Calculated properties

| Crystal | Symmetry | System | Functional | Remark | Result | measured |
|---|---|---|---|---|---|---|
| AuRh$_{3}$ | Pm$\bar{3}$m | - | PBEsol+DMFT | - | largest lasting moment of a d shell in the paramagnet 0.273 μB; largest instantaneous moment of a d shell 1.313 μB; mass enhancement of the quasiparticles 1.331 | - |
| NiPdGe$_{2}$ | P4mm | at the lattice parameters of PdNiSi$_{2}$ | DFT (PBEsol) | - | density of states within about 0.2 eV of the Fermi level 0.281 states/eV per atom; mean Fermi velocity 6.699 10⁵ m/s | - |
| Pt$_{3}$Ge | Pm$\bar{3}$m | at the lattice parameters of Ni$_{3}$Ge | r2SCAN meta-GGA | - | mean distance to the nearest neighbour 2.498 Å; mean distance from the Pt site to its 12 nearest neighbours 2.498 Å | - |
| AuAgLa$_{2}$Ge$_{2}$ | P$\bar{6}$m2 | - | r2SCAN meta-GGA | - | permittivity at 633 nm (ε1) 1.0; permittivity at 633 nm (ε2) 15 | - |
| CuIr$_{2}$B | Cmcm | - | r2SCAN meta-GGA | - | plasma frequency 5.00 eV; rms Fermi velocity 4.24 ×10⁵ m/s; resistivity times mean free path 9.91 ×10⁻¹⁶ Ω m²; lowest plasma frequency 3.73 eV; highest plasma frequency 6.19 eV; resistivity times mean free path along best axis 6.98 ×10⁻¹⁶ Ω m² | - |
| CaLa2Se4 | P2/m | at 600 K | r²SCAN+rVV10 | - | lattice thermal conductivity 1.5 W/(m K); isotopically pure lattice thermal conductivity 1.5 W/(m K); lattice thermal conductivity in 100 nm grains 1.2 W/(m K); lattice thermal diffusivity 1.1 mm²/s; isochoric heat capacity 1.31 MJ/(m³ K); heat capacity weighted anharmonic linewidth percent of frequency 3.5 | - |
| Al$_{2}$WHf$_{4}$Si | I4/mcm | - | r2SCAN meta-GGA | - | formation energy -0.5 eV per atom | - |
| Nb | Im-3m | - | DFT-LDA | - | bulk modulus 192 GPa | bulk modulus 168 GPa (bcc) |
| CuAu-ordered Ga$_{0.5}$Al$_{0.5}$As | - | - | r2SCAN meta-GGA | - | powder d 47.7 pm/V; largest d with pump and harmonic polarised alike 65.1 pm/V; Miller ratio 0.072 pm/V | - |
| Al$_{3}$Sc(111) on Al-terminated 211 MAX-type V$_{2}$AlC(0001) | - | - | r²SCAN+rVV10 | - | work of separation 2.47 J/m²; work of adhesion (at most twice the metal's surface energy) 2.47 J/m²; contact angle 49.8 degrees; spacing 2.41 Å | - |
| HgCs$_{2}$SiSe$_{4}$ | I$\bar{4}$ | at the lattice parameters of Cs$_{2}$HgGeSe$_{4}$ | DFT (PBEsol) | - | lowest optical phonon at the zone centre (negative if imaginary) 22.19 cm⁻¹ | - |
| MgSc$_{3}$Si | Cmcm | - | r2SCAN meta-GGA | - | magnetic moment 0.3 μB per atom | - |
| NaSmS2 | R-3m | - | r2SCAN meta-GGA | - | quadrupole coupling size (S) 0.058 MHz; highest NQR line (S) 0.029 MHz | - |
| magnesium germanium phosphide | I$\bar{4}$2d | - | HSE06 hybrid DFT | - | theoretical band gap 2.1 eV | MgGeP2 (sphalerite, F-43m): band gap 2.0 eV |
| tricopper arsenide | Pmmn | - | r2SCAN meta-GGA | - | electrons per atom (filled shells, Cu 3d) 9.7; band centre from the Fermi level (filled shells, Cu 3d) -3.40 eV; electrons per atom (filled shells, As 4s) 1.8; band centre from the Fermi level (filled shells, As 4s) -11.78 eV; electrons per atom (filled shells, As 4p) 4.1; band centre from the Fermi level (filled shells, As 4p) -4.75 eV | - |
| Mn$_{2}$Zr$_{2}$Si$_{2}$C | C2/m | - | r2SCAN meta-GGA | - | elastic constant (C46) -2.1 GPa | - |
| Ga$_{4}$GeSb$_{2}$Te | I$\bar{4}$2m | Si-for-Ga substitution | r²SCAN+rVV10 with HSE06 band edges | further charges may be stable | transition level above valence band (+1/-1) 0.88 eV; transition level below conduction band (+1/-1) 0.03 eV | - |
| Zn$_{9}$Y$_{2}$Ca | R$\bar{3}$m | - | r2SCAN meta-GGA | - | absorption of a small sphere in water (400 to 700 nm) 20 μm²/μm³; absorption of a small sphere in water (700 to 1350 nm) 4.2 μm²/μm³ | - |
| RhGa/GaAs(110) Schottky junction | - | - | r²SCAN with HSE06 band edges | this method failed its lab check | electron barrier 0.70 eV; hole barrier 0.53 eV | - |
| Pd$_{12}$Ba$_{2}$Si$_{7}$ | P$\bar{6}$ | - | r2SCAN meta-GGA | - | plasma frequency 2.51 eV; rms Fermi velocity 3.13 ×10⁵ m/s; resistivity times mean free path 26.6 ×10⁻¹⁶ Ω m²; lowest plasma frequency 2.08 eV; highest plasma frequency 3.21 eV; resistivity times mean free path along best axis 17.8 ×10⁻¹⁶ Ω m² | - |
| krypton | P6$_{3}$/mmc | at 2 gigapascals | HSE06+D3 | - | lattice constant a 3.776 Å; lattice constant c 6.169 Å; density 3.653 g/cm³; mean distance to the nearest neighbour 3.776 Å; shortest distance from Kr to its first shell of neighbours 3.776 Å; longest distance from Kr to its first shell of neighbours 3.777 Å | Kr (P63/mmc): a = 4 Å (film, 26 K); Kr (solid, Fm-3m) at ambient pressure: density 2.801 g/cm³ (solid at melting point) |
| BiNaRb$_{2}$Cl$_{6}$ | P2$_{1}$/c | - | r²SCAN+rVV10 | - | band centre from the valence band top (filled shells, Cl 3p) -1.42 eV | - |
| ScIr3Si7 | R-3c | holes | r²SCAN + spin-orbit coupling | The undoped crystal's own electrons and holes change the coefficient by 10 μV/K or more up to 10²⁰ per cm³ at 300 K, up to 10²⁰ at 600 K and up to 10²⁰ at 900 K, and the second set's often at heavier doping and lower temperature too. Those values, of which some even have their sign reversed, hang on the overlap, and on giving electrons and holes the same relaxation time. HSE06 gives these bands no gap | Seebeck coefficient at 900 K (doping 1e+18 per cm³) -18 μV/K; Seebeck coefficient at 900 K (doping 1e+19 per cm³) -16 μV/K; Seebeck coefficient at 900 K (doping 1e+20 per cm³) 7 μV/K; Seebeck coefficient at 900 K (doping 1e+21 per cm³) 57 μV/K | - |
| AlGeSe$_{3}$ | P$\bar{3}$1m | - | r²SCAN+rVV10 shifted to the HSE06 gap | - | refractive index at long wavelengths 2.81; electronic permittivity 7.92; refractive index at 589 nm 3.11; birefringence at long wavelengths 0.488; birefringence at 589 nm 0.622; onset of direct absorption at 1 per μm 2.54 eV | - |